First-principles data

Zr2SiGeO8 [I-4m2], (110) in-plane biaxial strain of +1% by hybrid DFT (HSE06) => calculated band gap E_g 6.34 eV
SrAg10In2 [Fmmm] by DFT (r2SCAN) => bare intraband plasma frequency ħω_p 5.36 eV, minimum unscreened ħω_p over polarizations 4.92 eV, −Re(ε)/Im(ε) at a wavelength of 633 nm 1.9, solar absorptance of an opaque sample 19 %, luminous transmittance T_lum for a 10 nm thin film 35 %, width of the photon-energy range with hyperbolic dispersion 0.00 eV
Co5Ge [Cmmm] by DFT (r2SCAN) => K_0 182 GPa
LaHf2Pd9 [P4/mmm] by DFT (r2SCAN) => electronic density of states near the Fermi level (within about 0.4 eV) 0.124 states/eV per atom
InGaZnO4 glass, Y replacing In, arithmetic mean over sites by DFT (r2SCAN) (remark: the same calculation in HSE06 failed its lab check; a learned potential made the glass) => trap level E_t − E_v (+1/0) -0.14 eV
Pm-3m CsBr(110) on I-42d CuGaS2(110) by r2SCAN+rVV10 => ideal work of separation 0.374 J/m^2, shortest interatomic distance across the interface 2.50 Å, interface dipole Δ -2.14 eV
BaO-ended BaTiO3 (001) covered by Fe (110) by r2SCAN+rVV10 (remark: this method failed a lab check: a work of adhesion's change between two substrates) => ideal work of separation 0.65 J/m^2, adhesion energy W_ad (capped at twice the metal's surface energy) 0.65 J/m^2, Young contact angle θ_Y 140 deg
Pt2IBr3 [P1], -3% biaxial strain in the (001) plane by MVS => calculated band gap E_g 1.90 eV
WMoSe4 [P-6m2], for T = 300 K by r2SCAN+rVV10 => frequency below which phonons contribute 50% of κ_L 66 cm^-1, frequency below which phonons contribute 90% of κ_L 118 cm^-1
KMn(SeO4)2 [P-1] by DFT (r2SCAN) => K-site V_zz -2.28 ×10²¹ V/m², (V_xx − V_yy)/V_zz at the K site 0.18, K quadrupolar coupling constant C_Q (absolute value) 3.33 MHz, max. NQR freq. (K) 1.67 MHz, Mn-site V_zz -4.25 ×10²¹ V/m², (V_xx − V_yy)/V_zz at the Mn site 0.27
B1 SrSe, for T = 300 K by r2SCAN+rVV10 => frequency at which the normalised accumulated lattice thermal conductivity for 100 nm crystallites reaches 50% 90 cm^-1, frequency at which the normalised accumulated lattice thermal conductivity for 100 nm crystallites reaches 90% 137 cm^-1
WOCl4 [I4] by r2SCANh => length of lattice vector a 8.795 Å, c-axis length 3.941 Å; vs measured: a = 8.48, c = 3.995 Å (crystal structure determination)
Ba7Al2Bi (010) surface [Cmc21] by DFT (r2SCAN) (remark: on (010), next to Al and Ba) => kinetic barrier to dissociation of surface-bound N2 with the r2SCAN meta-GGA 0.82 eV, final-state energy for N2 dissociation onto adjacent sites (r2SCAN) -3.69 eV
FrLiZnPo2 [I-4m2] by r2SCAN+rVV10 shifted to the HSE06 gap => calculated E_onset − E_g 0.08 eV, E_onset (direct absorption, α = 10/μm) 2.46 eV, linear absorption coefficient (direct transitions, 589 nm) 5.1 per μm, η_max of an ideal 0.5 μm thick solar cell (direct transitions only) 30.4 %
CuGe3As4 [Pmn21], Sb_As defect (site 1 of 3), 1/16 substitution by hybrid DFT (HSE06) => electronic density of states near the Fermi level (within about 0.4 eV) 0.146 states/eV per atom
Zr3MnIr2 [Cmmm] by DFT (r2SCAN) => N(E_F) with SOC 0.84 per eV per atom, E_coh (SOC) 6.08 eV per atom